First-principles data

r²SCAN run on Na2TiF6 (space group No. 150) finished: powder d_eff = 0.01 pm/V, largest second-harmonic generation d coefficient for all-parallel polarisations = 0.02 pm/V, Miller's ratio = 0.010 pm/V
r²SCAN run on Ag3Al4 (space group No. 107) finished: 400–700 nm absorption cross section per volume of a sphere in water in the small-particle limit = 6.9 μm²/μm³, 700–1350 nm absorption cross section per volume of a sphere in water in the small-particle limit = 2.2 μm²/μm³
r²SCAN+rVV10 run on CoPtGa2Te6 (space group P21/m) finished: V/N = 27.3 Å^3/atom
r²SCAN0 run on ScGa2AlN4 (space group No. 6), +6.75% shear strain between [100] and [010] finished: calculated minimum direct energy gap = 4.836 eV
r²SCAN run on Ir2FeGa (space group Fm-3m) finished: V/N = 13.7 Å^3/atom
HSE06 run on cubic Si(110) with a cubic CuCl(110) overlayer (remark: this method missed its lab check) finished: barrier height for holes going from the film to the substrate = -0.35 eV, barrier height for electrons going from the substrate to the film = 0.88 eV
r²SCAN run on HgIn (space group No. 166) finished: percentage lattice strain Δa/a at 1% volume dilatation = 0.51, percent expansion of the c axis for 1% volume expansion = -0.03
r²SCAN run on CaC6 (space group No. 166) finished: electron–phonon mass-enhancement parameter λ = 0.85, relative contribution of the three lowest phonon branches to λ = 47 %, superconducting transition temperature = 13 K, superconducting critical temperature T_c (anisotropic calculation) = 15 K, critical temperature T_c estimated with McMillan's equation = 16 K, critical temperature T_c estimated with the Allen–Dynes equation = 17 K [measured: electron–phonon coupling constant 0.71 (by McMillan's formula, McMillan formula), superconducting temperature 11.5 K (first stage)]